Formula & Space group & System & Functional & Remark & Result & experiment \\
\hline
δ-AuSn & P63/mmc & - & HSE06 & - & electronic density of states near the Fermi level (within about 0.2 eV) 0.304 states/eV per atom; ⟨vF⟩ 12.62 10⁵ m/s; shear modulus (VRH average) 22.07 GPa; VRH-averaged elastic modulus E 60.77 GPa; elastic modulus C11 103.1 GPa; elastic modulus C12 78.25 GPa & Young's modulus = 71 GPa (resonance) \\
Fe6GaAl5 & Cmmm & - & PBEsol+DMFT at 600 K with a fixed double counting, paramagnetic & - & DMFT-calculated electronic gap of the paramagnet 0.0 eV; highest DMFT-calculated instantaneous local moment along the quantization axis 2.17 μB; largest dynamically screened local magnetic moment along a single axis in the paramagnetic phase (DMFT) 1.59 μB & - \\
LaIr₂Al₂ & No. 129 & - & r²SCAN & - & elastic tensor component C11 214 GPa; elastic tensor component C12 94.5 GPa; elastic tensor component C13 108 GPa; elastic tensor component C33 201 GPa; elastic tensor component C44 39.7 GPa; elastic tensor component C66 44.8 GPa & - \\
Cu₆NbWTe₈ & No. 115 & - & r²SCAN+rVV10 & - & average Bader volume per Cu atom 15.6 Å3; average Bader volume per Nb atom 15.9 Å3; average Bader volume per W atom 18.4 Å3; average Bader volume per Te atom 34.7 Å3 & - \\
monoclinic silver carbonate & - & (100) surface, outermost layer 2 O, subsurface 2 Ag, from the bulk band edges & HSE06 & - & E_vac − E_VBM 6.18 eV & - \\
BaCu₆As₄ & No. 139 & - & r²SCAN & - & D(EF) 0.42 per eV per atom & - \\
Rh₄GeSb₃ & No. 6 & - & r²SCAN & - & number of electrons in occupied 5s states per Sb atom 1.6; centre of gravity of the occupied Sb 5s states with respect to the Fermi energy -10.40 eV; number of electrons in occupied 5p states per Sb atom 3.1; centre of gravity of the occupied Sb 5p states with respect to the Fermi energy -4.39 eV & - \\
ScRu4B4 & I41/acd & - & r²SCAN & - & atomic volume 11.2 Å³ per atom & - \\
CsLi₂(SH)₃ & No. 11 & - & r²SCAN & - & compression modulus 14 GPa & - \\
CuAl₆Si₂ & No. 189 & - & r²SCAN & - & atomic volume 15.5 Å³ per atom & - \\
Zr2NbPt & P4/mmm & - & r²SCAN & - & modulus of the niobium nuclear quadrupole coupling e²Qq/h 65.9 MHz; highest NQR transition frequency for Nb 11.0 MHz & - \\
Zn₂GeP₂Se & No. 119 & temperature: 300 & Boltzmann equation in PET-MAD, on a structure that the potential relaxed and DFT didn't & - & MLIP-BTE ⟨κ_lat⟩ at 300 K 23.03 W/m·K; κph at 300 K along the most thermally conductive direction, from the BTE using a machine learning potential (MLP) 26.36 W/m·K; LTC in the most thermally resistive direction at 300 K from the phonon Boltzmann equation with MLIP force constants 16.37 W/m·K; MLIP-based Boltzmann-transport lattice thermal conductivity anisotropy (highest/lowest direction) at 300 K 1.61; average isotopically pure lattice thermal conductivity at 300 K (BTE, machine-learning potential) 25.16 W/m·K; mean frequency-normalised phonon linewidth at 300 K from MLIP-based Boltzmann transport 0.76 % & - \\
VO(SO₄)·6H₂O & No. 2 & - & r²SCAN+U+rVV10 & - & principal EFG component Vzz at the V site -1.30 ×10²¹ V/m²; η of the EFG at V 0.47; modulus of the vanadium nuclear quadrupole coupling e²Qq/h 1.64 MHz; highest NQR transition frequency for V 0.343 MHz; principal EFG component Vzz at the S site 0.90 ×10²¹ V/m²; η of the EFG at S 0.19 & - \\
melt-quenched amorphous In₀.₉₂Mg₀.₀₈O₁.₄₆ & - & - & r²SCAN+rVV10 & a learned potential made the glass & average BEC of In 3.24 e; average BEC of Mg 2.09 e; average BEC of O -2.16 e & - \\
Ti₂LiSb₃ & No. 115 & - & OFR2 & - & formation energy from the elements -0.41 eV atom⁻¹ & - \\
TlCuScBr₆ & No. 5 & - & r²SCAN+rVV10 & - & splitting between the top valence band and the next same-spin band 0.08 eV & - \\